Computed values

[r²SCAN with the gap of HSE06, with independent particles] calcite-type FeBO₃, gap: HSE06, wavelength: 221, period: 114, width: 34, height: 172: film RI at 221 nm = 2.12, Im(ñ) of the film at 221 nm = 1.32
[r²SCAN+rVV10] Ru (0001) on top of Ti-terminated Mn5Si3-type Ti₅Si₃ (0001) (remark: this method failed its lab check): interface separation energy = 4.78 J/m², work of adhesion (capped at twice the metal surface energy) = 4.78 J/m², wetting angle θ = 62 degrees
[HSE06] MgY₃N (Pm3̄m), +1.5% (001) biaxial strain: lowest ω_opt(Γ) (< 0 if imaginary) = 116.4 cm-1
[r²SCAN+rVV10] Mo₂Te₃Se (P3m1), T = 300 K: κL ∥ a (within one 100 nm grain) = 14 W m⁻¹ K⁻¹, b-axis κph within one 100 nm crystallite = 14 W m⁻¹ K⁻¹, lattice thermal conductivity along the c axis within a single 100 nm grain = 0.51 W m⁻¹ K⁻¹
[r2SCAN] Zr₂VZn (P4/mmm): ε″ (interband, 3 eV) = 18, ε″ (interband, 5 eV) = 8.8
[PBEsol] Pt3MgO6 (Cmmm): lowest ω_opt(Γ) (< 0 if imaginary) = 130.3 cm-1, Tr(κL)/3 at 300 K = 33.61 W m⁻¹ K⁻¹, directionally averaged lattice thermal conductivity at 300 K without isotope scattering = 34.11 W m⁻¹ K⁻¹
[HSE06] MnNH (P4/nmm): calculated band gap Eg = 2.22 eV
[r²SCAN with the coupling to phonons] MgAg₂Cd (Fm3̄m): Sommerfeld coefficient γ (r2SCAN, SOC-corrected where applicable) = 3.13 mJ/(mol K²)
[HSE06] BiSc₃(BO₃)₄ (R32): calculated min. direct gap = 5.37 eV, calculated band gap in the presence of spin-orbit coupling = 4.14 eV, calculated min. direct gap (incl. SOC) = 4.18 eV
[r2SCAN] LaAuSn (F4̄3m): bulk modulus divided by modulus of rigidity = 2.48, longitudinal sound velocity vL = 3.60 km s⁻¹, vt = 1.84 km s⁻¹, average speed of sound = 2.07 km s⁻¹, Debye characteristic temperature = 202 K, κL,min = 0.44 W m⁻¹ K⁻¹
[PBEsol] AuSO₄ (I4̄): D(E) averaged from about 0.2 eV below to about 0.2 eV above EF = 0.682 states/eV per atom
[HSE06 + SOC] Sr3P14 (P21/c), electrons: S (900 K, doping 1e+18 cm⁻³) = -744 μV/K, S (900 K, doping 1e+19 cm⁻³) = -546 μV/K, S (900 K, doping 1e+20 cm⁻³) = -348 μV/K, S (900 K, doping 1e+21 cm⁻³) = -154 μV/K
[r2SCAN] Ti₅Fe₃ (P4/mmm): calculated band gap Eg = 0.00 eV
[r2SCAN] Cu₂Au₆Al (Fmmm), neutral vacancy on the Al sublattice, Al-rich limit: formation enthalpy = 1.39 eV
[r²SCAN+DMFT at 600 K with a fixed double counting, paramagnetic] V₅P₂N (Pbam): calculated paramagnetic-phase band gap from dynamical mean-field theory = 0.0 eV, m*/m_band (DMFT) = 1.22, γ_DMFT per f.u. = 10.6 mJ/(mol K²), largest unscreened (instantaneous) local moment along one axis within DMFT = 1.81 μB, largest long-time local moment (z component, paramagnetic DMFT) = 0.11 μB
[SevenNet-l3i5 (machine-learned potential)] Sc₂Nb₂BiAs (Cmcm): transverse sound velocity vt of the polycrystalline aggregate = 1.796 km s⁻¹, θD from the mean sound velocity = 219.0 K
[r2SCAN] Cs3Rb3Bi2 (P3m1), +0.8% biaxial strain in the (0001) plane: strain energy per atom = 0.458 meV per atom, average in-plane stress (σxx + σyy)/2 (tensile > 0) = 0.184 GPa
[r2SCAN] Y₃Ni₂Ge₃ (Cmcm): plasma frequency ωp = 2.7 eV, Fermi velocity vF (rms) = 0.42 ×10⁶ m/s, logarithmic average phonon frequency ω_log = 16 meV, coupling-weighted RMS phonon energy = 17 meV, EPC constant λ × second moment of the phonon energy ⟨ω²⟩ = 84 meV², λ-weighted median phonon energy = 15 meV
[SevenNet-0 (machine-learned potential)] AgCdPS₄ (I4̄): arithmetic mean of the Voigt and Reuss shear moduli = 7.46 GPa, Hill-averaged Young's modulus = 20.23 GPa, second-order elastic constant C11 = 28.27 GPa, second-order elastic constant C12 = 16.05 GPa, second-order elastic constant C13 = 24.65 GPa, second-order elastic constant C33 = 40.11 GPa
[r2SCAN] LaCo₅ (Imma), (011)-oriented surface, terminated by half a plane of La over 2 Co: WF = 2.81 eV
[Boltzmann equation in r²SCAN] MgMnTeO6 (P-31c): coherence fraction κC/(κP + κC) at 300 K from r2SCAN BTE calculations = 2.17 %, average frequency-normalised phonon linewidth at 300 K (Boltzmann transport, r2SCAN) = 1.00 %
[HSE06] Mn₃VCl₈ (R3̄m): calculated band gap Eg = 3.86 eV
[LDA] CoPtGeSi₃ (R3m): D(E) averaged from about 0.2 eV below to about 0.2 eV above EF = 0.227 states/eV per atom
[r²SCAN+U+rVV10] NH4FeBr3 (P1): C24 = 0.0 GPa, C25 = -0.5 GPa, C26 = 3.0 GPa, C34 = 0.7 GPa, C35 = 0.7 GPa, C36 = 0.1 GPa
[r2SCAN] CaSc₂Au₄Al (R3̄m): L* value = 81, a* (CIELAB colour) = -1, color parameter b* = 10, colour coordinate C* (CIELAB) = 10
[r2SCAN] Ba4Ni (Pm-3m): C11 = 22.1 GPa, C12 = 8.6 GPa, C44 = 9.0 GPa
[r2SCAN] Sc5Mg2Pd2Au (P4/mbm): DOS at EF with SOC = 0.58 per eV per atom
[r²SCAN shifted to the HSE06 gap + SOC] K3Bi2InS6 (C2/m): calculated optical absorption onset relative to Eg = 0.38 eV, direct absorption onset at α = 10 μm⁻¹ = 2.51 eV, direct contribution to the absorption coefficient at 589 nm = 0.027 per μm, η_max of an ideal 0.5 μm thick solar cell (direct transitions only) = 13.6 %
[WC] Rb₂AlF₆ (P3̄m1): lowest ω_opt(Γ) (< 0 if imaginary) = 43.22 cm-1
[PET-OMat-S (machine-learned potential)] HfW₃C₂N₂ (R3̄m), using the HfTi₃C₂N₂ cell parameters: bulk modulus K = 349 GPa
[r²SCAN with HSE06 band edges] Ag₂BeSiS₄ (I4̄), S antisite on the Si site, at the chemical potential limit most favorable to the defect: formation energy at the VBM for charge state +2 = 1.38 eV, formation energy at the VBM for charge state +1 = 1.62 eV, formation energy at the VBM for charge state 0 = 2.59 eV, formation energy at the VBM for charge state -1 = 4.12 eV, formation energy at the VBM for charge state -2 = 6.01 eV, formation energy at the VBM for charge state -3 = 8.96 eV
[Boltzmann equation in the hybrid HSE06] AlTaO₄ (I4₁md), temperature: 300, grain: 20: average lattice thermal conductivity at 300 K from the Boltzmann transport equation (HSE06) = 10.85 W m⁻¹ K⁻¹, lattice thermal conductivity along the least conductive direction at 300 K (BTE, HSE06) = 10.37 W m⁻¹ K⁻¹, ratio of maximum to minimum directional lattice thermal conductivity at 300 K from the Boltzmann transport equation with HSE06 = 1.07, phonon ⟨Γ/ω⟩ at 300 K (HSE06, BTE) = 1.97 %, relative weight of the Wigner coherence term in κ_lat at 300 K (BTE with the HSE06 hybrid functional) = 4.29 %, directionally averaged HSE06 κL at 300 K with 20 nm grains = 4.3 W m⁻¹ K⁻¹; vs measured: AlTaO4 (C2/m): thermal conductivity 3.9 W/(m K) (polycrystal, 94.5% dense, 298 K, laser flash with DSC heat capacity)